* B2 ZrRu (Pm-3m), (001)-plane biaxial strain: -1.5%: DFT-PBEsol average volume per atom 17 Å3/atom; vs measured: unstrained ZrRu (Pm-3m): volume 17.16 Å³/atom (diffraction)
* cubic CdF2, 12 GPa: DFT-PBEsol average volume per atom 12 Å3/atom; vs measured: CdF2 (Fm-3m) at ambient pressure: volume 13.03 Å³/atom (diffraction)
* Ti6N2H (P-31m): DFT-r2SCAN average volume per atom 12 Å3/atom
* LaAs2 (P2_1/c): DFT-r2SCAN average volume per atom 25 Å3/atom; vs measured: LaAs2 (Cc): volume 24.90 Å³/atom (295 K, diffraction)
* calcite-type AlBO3: DFT-r2SCAN average volume per atom 8 Å3/atom; vs measured: volume 7.91 Å³/atom (diffraction)
* Ta (Im-3m): EAM (force field) average volume per atom 18 Å3/atom; vs measured: volume 18.01 Å³/atom (diffraction)
* LaAuGa (P63/mmc): DFT-r2SCAN average volume per atom 24 Å3/atom
* Mg3NiAs2 (R3m), NM calculation: DFT-r2SCAN average volume per atom 19 Å3/atom
* LiScSi (P-62m): DFT-r2SCAN average volume per atom 17 Å3/atom
* C15 CaIr2 (Fd-3m): DFT (LDA) average volume per atom 17 Å3/atom
* CeNi4Si (Cmmm): DFT-r2SCAN average volume per atom 14 Å3/atom
* rocksalt SrSe, (001)-plane biaxial strain: +3%: WC average volume per atom 31 Å3/atom; vs measured: unstrained SrSe (Fm-3m): volume 30.23 Å³/atom (diffraction)
* scheelite-type PbThV2O8 (I-4): DFT-r2SCAN average volume per atom 13 Å3/atom
* ScOI (P4/nmm): r2SCAN+D4 average volume per atom 21 Å3/atom
* Sr2P2S6 (P2_1/c): r2SCAN+rVV10 average volume per atom 24 Å3/atom
* CdPbSe2 (P-4m2): MS2 average volume per atom 34 Å3/atom
* Ca5In2Te3Cl10 (R-3m): r2SCAN+rVV10 average volume per atom 29 Å3/atom
* α-Zr: PET-OMAD-S (machine-learned potential) average volume per atom 22 Å3/atom; vs measured: volume 23.28 Å³/atom (diffraction)
* Na2PtH2 (Fdd2): DFT-r2SCAN average volume per atom 17 Å3/atom
* LaLuO3 (Pnma): DFT-PBEsol average volume per atom 14 Å3/atom
* YOs2Si2 (I4/mmm): r2SCAN+rVV10 average volume per atom 17 Å3/atom
* tetragonal YC2 (I4/mmm), at 6 GPa: r2SCAN+SOC average volume per atom 13 Å3/atom; vs measured: YC2 (I4/mmm) at ambient pressure: volume 13.95 Å³/atom (diffraction)
* La2In3 (P4/mbm): DFT-r2SCAN average volume per atom 30 Å3/atom
* CsMnCl4 (R-3): DFT-r2SCAN average volume per atom 30 Å3/atom